With r2SCAN-L, we obtain for Sr₂Ge₃Al in P6̄m2 (remark: doubtful) a near-Fermi-level density of states (DOS, window half-width ≈ 0.2 eV) of 0.430 states/eV per atom.
Calculations on Mg₅Rh₂Au in Pbam with r2SCAN meta-GGA yield an imaginary part of the dielectric constant due to interband transitions at 0.5 eV of 106, an imaginary part of the dielectric constant due to interband transitions at 0.75 eV of 52, an imaginary part of the dielectric constant due to interband transitions at 1 eV of 30, an imaginary part of the dielectric constant due to interband transitions at 1.25 eV of 19, an imaginary part of the dielectric constant due to interband transitions at 1.5 eV of 14 and an imaginary part of the dielectric constant due to interband transitions at 2 eV of 14.
As measured, AlPO4 (I-4) has a volume of 12.94 Å³/atom (diffraction). Calculations on AlPO₄ in I4̄ with r2SCAN+D4 yield a mean atomic volume of 14.8 Å^3/atom.
Calculations on InBi(102) [P4/nmm]/Ba₂MgWO₆(111) [Fm3̄m] with r2SCAN+rVV10 (remark: this method failed a lab check: work of separation) yield a separation work of 0.62 J/m2.
Calculations on La₆MoO₁₂ in R3̄ with r2SCAN meta-GGA yield a formation energy relative to the convex hull of 8 meV atom⁻¹, an E_coh of 6.77 eV atom⁻¹ and a D_calc of 6.13 g cm⁻³.
Calculations on MnGa₂Br₈ in C2/m with r2SCAN+U+rVV10 yield a manganese 3d occupation number per atom of 5.2, a barycentre of the filled part of the Mn 3d band referenced to the valence band edge E_v of -3.16 eV, a gallium 4s occupation number per atom of 1.0, a barycentre of the filled part of the Ga 4s band referenced to the valence band edge E_v of -7.31 eV, a gallium 4p occupation number per atom of 1.6 and a bromine 4p occupation number per atom of 5.3.
With r2SCAN meta-GGA, we obtain for MgFe₂PdO₆ in R3 a modulus of rigidity of 85 GPa and a Young's modulus of 222 GPa.
Calculations on AgCd2GaTe4 in Cm with r2SCAN+rVV10 yield a mean free path above which phonons carry half of the heat at 300 K (Boltzmann transport, r²SCAN) of 27.5 nm and a four-phonon scattering fraction for heat-carrying modes at 300 K from the Boltzmann transport equation with r2SCAN of 28.0 %.
Calculations on CaMnFeC2 in I-4m2 with r2SCAN meta-GGA yield a ħω_p (intraband, unscreened) of 3.75 eV, a lowest principal unscreened plasma frequency of 2.77 eV, a lowest plasmon energy of 12.16 eV, an α_s (opaque sample) of 54 %, a visible transmittance T_vis at a film thickness of 10 nm of 43 % and a bandwidth of hyperbolic dispersion of 0.00 eV.
Calculations on Sr₂ZnTaO₆ in C2/m with r2SCAN meta-GGA yield a net magnetization of 0.10 μB per atom.
With r2SCAN meta-GGA, we obtain for Ta₂Fe₇ in Fmmm a principal EFG component V_zz at the Ta site of 8.00 ×10²¹ V/m², a quadrupole asymmetry parameter for tantalum of 0.07, an absolute value of the nuclear quadrupole coupling constant of tantalum of 613 MHz and a highest ν_NQR(Ta) of 131 MHz.
With r2SCAN+rVV10 shifted to the HSE06 gap, we obtain for Cs2KScBr6 in Fm-3m a refractive index extrapolated to infinite wavelength of 1.74, an optical dielectric constant of 3.03, a n(589 nm) of 1.78, a V-number of 28, a photon energy hν at the 1 per micron onset of direct absorption of 4.90 eV and a calculated absorption onset energy minus bandgap of 0.20 eV.
With r2SCAN meta-GGA, we obtain for Ba₂TaN₃ in C2/c a mean on-site interatomic force constant (IFC) for Ba of 85 N/m, a mean on-site interatomic force constant (IFC) for Ta of 645 N/m and a mean on-site interatomic force constant (IFC) for N of 202 N/m.
Calculations on RbCl(100) [Fm3̄m]/AgScSe₂(101̄0) [P3̄m1] with r2SCAN+rVV10 yield a separation work of 0.268 J/m2, a minimum distance across the interface d_min of 2.48 Å and an interface dipole of -1.34 eV.
Calculations on KH₂S₄ in P1 with r2SCAN+rVV10 shifted to the HSE06 gap yield a refractive index n for 589 nm light polarised at 46° to the c axis of 1.99, a refractive index at 589 nm for light polarized at 8° to b of 2.38 and a real part of the refractive index at 589 nm with the electric field 38° off the a axis of 2.46.
With r2SCAN meta-GGA, we obtain for KBaYB6O12 in R3 a heat of formation of -2.87 eV atom⁻¹.